Calculated properties

[strained cells' levels (r2SCAN, without spin-orbit coupling)] MgSb4Te7 in P-3m1: deformation potential E_def of the valence band = 6.5 eV
[DFT (r2SCAN)] hexagonal ZrCo6As4 in P-6m2: mean Bader basin volume V_Bader of Zr = 13.6 Å^3, mean Bader basin volume V_Bader of Co = 11.1 Å^3, mean Bader basin volume V_Bader of As = 15.7 Å^3
[DFT (r2SCAN)] PdPt3 in I4/mmm: CIE L* = 90, redness (a*) = 0.00, b* value = 4, C* (CIELAB color) = 4
[DFT (r2SCAN)] monoclinic MnGa2AlSe6 in C2/c: net spin moment = 0.4 Bohr magnetons per atom
[hybrid DFT (HSE06)] tetragonal Hg2Zn2Se3Te in P-4m2: theoretical max. energy gap near E_F = 0.558 eV, theoretical energy gap between occupied and unoccupied states = 0.558 eV
[DFT (r2SCAN)] rhombohedral RbAsF6 in R-3 (remark: without LO-TO splitting): maximum zone-center phonon frequency (no LO-TO splitting) = 676 cm^-1
[DFT (r2SCAN)] α-SrTa2O6: mean atomic volume = 13 Å³/atom; vs experimental value: volume 13.12 Å³/atom (diffraction)
[DFT (r2SCAN)] tetragonal Au7Ni in I4/mmm: D_calc = 17.90 g/cc, mean nearest-neighbor separation = 2.816 Å, a-axis lattice constant = 4.086 Å, c-axis length = 15.98 Å, ⟨d⟩ from the Ni site to its 12 NNs = 2.824 Å
[r2SCAN+U] Ti2V4O9 in P-3c1: shear modulus = 96 GPa, modulus of elasticity in tension = 250 GPa
[hybrid DFT (HSE06)] MgO, Mg vacancy migration, rock-salt, 2- charge state (remark: not checked against measurements): migration energy for a single jump over the shortest distance (2.97 Å) = 2.02 eV
[mBEEF] cubic CoNi3Se4 in P-43m: net spin moment = 0.2 Bohr magnetons per atom
[r2SCAN+rVV10] monoclinic Cu(O2)F3 in P2/m: m*_DOS,h = 22 m0, hole effective density of states (Nv) at room temperature = 2.5e+21 cm^-3, energy separation to the next valence band of the same spin = 0.00 eV
[r2SCAN+rVV10] HfP2Se6 in R3, at 300 K: κ_lat = 2.6 W/(m K), lattice contribution to thermal conductivity in the isotopically pure limit = 2.6 W/(m K), lattice thermal conductivity κ_L for 100 nm grains = 1.6 W/(m K), lattice contribution to the thermal diffusivity = 1.8 mm²/s, volumetric specific heat at constant volume = 1.40 MJ/(m³ K), C_v-weighted anharmonic phonon linewidth as % of frequency = 1.2
[r2SCAN+rVV10] a-In11Sb12Te77 (remark: a learned potential made the glass; this method failed its lab check; its conductivities tend to be low): harmonic Allen-Feldman heat conductivity at room temperature = 0.146 W/(m K), thermal diffusivity at room temperature = 0.128 mm²/s
[DFT (r2SCAN)] orthorhombic HgMg3Te4 in Amm2, uniaxial strain ∥ [001]: -2%: lowest zone-centre optic mode frequency (negative when imaginary) = 24.84 cm^-1, direction-averaged optical dielectric constant = 6.387, long-wavelength refractive index n_∞ averaged over polarisation directions = 2.527
[DFT (r2SCAN)] monoclinic LiIr(SO4)2 in C2/m: principal component of the electric field gradient at the lithium site = -0.131 ×10²¹ V/m², absolute value of eQV_zz/h at the lithium nucleus = 0.127 MHz, highest NQR transition frequency for Li = 0.063 MHz, principal component of the electric field gradient at the sulfur site = -3.18 ×10²¹ V/m², EFG asymmetry parameter η at the S site = 0.24